Computed values

Compound & Symmetry & System & Theory & Cell volume per atom [Å^3/atom] & measured \\
\hline
Hg3 S4 Zn1 & I$\bar{4}$2m & - & HSE06 & 24.3 & - \\
Cr1 Ru1 Te1 & Cmcm & at 4 GPa & HSE06+D3(BJ) & 17.3 & - \\
As1 Ga3 N2 & I$\bar{4}$m2 & - & r2SCAN & 14.6 & - \\
Si1 Te1 & C2 & uniaxial strain ε = +1% along [100] & r2SCAN+D3(BJ) & 30.9 & - \\
Ni1 S1 Y2 & Cmcm & - & r2SCAN & 20.9 & - \\
Ruddlesden–Popper Sr$_{3}$Ti$_{2}$O$_{7}$ & - & - & MACE-MPA-0 (machine-learned potential) & 13.3 & volume 12.92 Å³/atom (diffraction) \\
Mg1 N1 Zr3 & Pmmm & biaxially strained by -2.4% in the (100) plane & HSE06 & 18.3 & - \\
Eu3 In1 P3 & Pnma & - & r2SCAN+rVV10 & 25.3 & volume 26.16 Å³/atom (140 K, diffraction) \\
Ni7 Pd1 Si8 & Cm & - & r2SCAN & 12.3 & - \\
Bi1 Fe1 Mg2 O6 & R3 & - & r2SCAN+U & 11.1 & - \\
m-Li$_{2}$ZrO$_{3}$ & - & - & r2SCAN+D3 & 9.9 & - \\
Li2YbSnO4 & Imm2 & - & r2SCAN & 11.5 & - \\
Cu1 Ga4 Ni2 Pt1 & P4mm & - & r2SCAN & 13.0 & - \\
ZrAtBr2 & Ama2 & - & r2SCAN+rVV10 & 34.4 & - \\
Rh & R-3m & - & r2SCAN & 13.8 & Rh (Fm-3m): volume 13.75 Å³/atom (diffraction) \\
Fe1 I4 Li1 & I$\bar{4}$ & - & PBEsol & 36.7 & - \\
dhcp Cu & - & - & MS-B86bl & 11.5 & Cu (Fm-3m): volume 11.50 Å³/atom (diffraction) \\
CoPt4Zn & P4/mmm & - & r2SCAN & 14.3 & - \\
Nb1 Pt1 & Pm$\bar{3}$m & - & HSEsol & 16.4 & - \\
K1 Nb1 O6 W1 & Ima2 & - & r2SCAN+U & 15.8 & - \\
ZnCdTe2 & Cm & - & revPBE0 & 32.6 & - \\
Ge2 O7 Sc1 Y1 & C2 & biaxially strained by -2.4% in the (001) plane & MACE-MPA-0 (machine-learned potential) & 13.2 & - \\
Ga2NSb & Pmc21 & - & HSEsol+SOC & 18.2 & - \\
Ge2 Li4 O12 Si3 & R$\bar{3}$c & - & r2SCAN & 10.3 & - \\